Simulation summary

Task: estimate the r2SCAN-D4 result for [Ni(ZrF6)(pyrazine)2]_n (ε = +0.6%).
Answer: E_b(CO2) 68.3 kJ/mol, E_b(C2H2) 61.5 kJ/mol and xenon binding strength 32.4 kJ/mol

Q: What does DFT-r2SCAN give for Ni4Mn4Li3Ge4 [R3m]?
A: The mass per unit volume is 6.66 g/cm3, the energy relative to competing phases is 10 meV atom⁻¹, the cohesive energy E_c is 3.79 eV atom⁻¹ and the electronic DOS g(E_F) is 0.25 per eV per atom.

As measured, unstrained C (Fd-3m) has a volume of 5.67 Å³/atom (323 K, diffraction).
Task: estimate the PBE+D2 result for cubic diamond (C) (under uniaxial strain of -0.8% in the [001] direction).
Answer: volume per atom 6 Å3/atom

Q: What does DFT-PBE give for VCoLa2O6 [P21/c]?
A: The mass per unit volume is 6.61 g/cm3, the energy relative to competing phases is 152 meV atom⁻¹, the cohesive energy E_c is 6.39 eV atom⁻¹ and the electronic DOS g(E_F) is 0.29 per eV per atom.

Q: What does DFT-PBEsol give for InAl2Sb3 [P3m1]?
A: The hole eff. mass (directional harmonic avg.) is 0.113 m_0.

Task: estimate the DFT-PBE result for Nb2TaTi [P4mm].
Answer: volume per atom 18 Å3/atom

Q: What does r2SCAN+rVV10, averaged at 300 K give for AlInCdTe4 [I-4]?
A: The direction-averaged hole mass is 0.53 m_0.

Task: estimate the r2SCAN+U result for Fe2GeO5 [I41/amd].
Answer: largest atomic magnetic moment 4.02 μB, J_s 0.00 T and magnetic energy difference ΔE = E_other − E_FM (lowest-energy other order) -59 meV per magnetic atom

Task: estimate the DFT-r2SCAN result for NiMnGe [F-43m].
Answer: largest atomic magnetic moment 3.54 μB, J_s 0.91 T, abs(P(E_F)) 11 % and magnetic energy difference ΔE = E_other − E_FM (lowest-energy other order) 116 meV per magnetic atom

Task: estimate the MACE-MPA-0 (machine-learned potential) result for Pt2CoFe [Pmmm].
Answer: compression modulus 214 GPa

Task: estimate the DFT-HSE06 result for CoCuF6 [R-3].
Answer: E_f -1.8 eV atom⁻¹

Q: What does DFT-PBEsol give for RuKF6 [R-3m]?
A: The mass per unit volume is 3.484 g/cm3, the mean nearest-neighbor separation is 1.995 Å, the a is 7.556 Å, the cell length c is 7.350 Å and the average Ru-site bond length (6 nearest neighbors) is 1.872 Å.

Experiment gives GaSb (F-43m) a work function of 4.76 eV (single crystal, (110) face, p-type).
Q: What does DFT-PBE give for a (1 1 0)-oriented GaSb surface [P4/mmm] (thickness t = 5.8 Å)?
A: The work function φ is 4.8 eV.

Q: What does PBEsol with the coupling to phonons give for Th3ScPb3Bi [R3m]?
A: The linear specific heat coefficient is 6.99 mJ/(mol K²).

Task: estimate the r2SCAN+U result for MnRb2Cl5 [P4/mmm].
Answer: mass per unit volume 2.71 g/cm3 and energy relative to competing phases 4 meV atom⁻¹

Q: What does DFT-HSE06 give for SnInSbO6 [P312]?
A: The calculated smallest direct gap is 3.21 eV, the mass per unit volume is 6.84 g/cm3 and the energy relative to competing phases is 51 meV atom⁻¹.

Task: estimate the SCAN result for Ru2Si [P-62m].
Answer: calculated band-gap energy 0.0 eV

Task: estimate the DFT-PBEsol result for BeLiSb [P4/nmm].
Answer: lowest zone-centre optic mode frequency (negative when imaginary) 23.87 1/cm

Task: estimate the r2SCAN+rVV10 result for Mn7Cl8 [R3m].
Answer: volume per atom 22 Å3/atom

Task: estimate the DFT (LDA) result for MgZn2O3 [I4/mmm] (-2.25% uniaxial strain along [001], other dimensions held).
Answer: energy difference ΔE with respect to the unstrained lattice 5.117 meV atom⁻¹ and σ (uniaxial, tension positive) -7.770 GPa

Q: What does AM05 give for RuNbN2 [P-6m2] (on the lattice of TaNbN2)?
A: The DOS near E_F (about ±0.2 eV) is 0.903 states/eV per atom and the average v_F is 2.656 10⁵ m/s.

Task: estimate the DFT-r2SCAN result for Ti2SiAs3 [P-4m2].
Answer: mass per unit volume 5.98 g/cm3, energy relative to competing phases 77 meV atom⁻¹, cohesive energy E_c 4.45 eV atom⁻¹ and electronic DOS g(E_F) 0.29 per eV per atom

Q: What does DFT-PBEsol give for Pd2SrP2 [I4/mmm]?
A: The ξ_0 (clean limit) is 1321 nm, the electron–phonon coupling constant times mean square phonon energy is 174 meV², the clean-limit London penetration depth is 48 nm and the logarithmic average phonon frequency ω_log is 14.3 meV.

Q: What does r2SCAN+D4 give for AuCuCl4 [C2/c]?
A: The calculated smallest direct gap is 0.22 eV.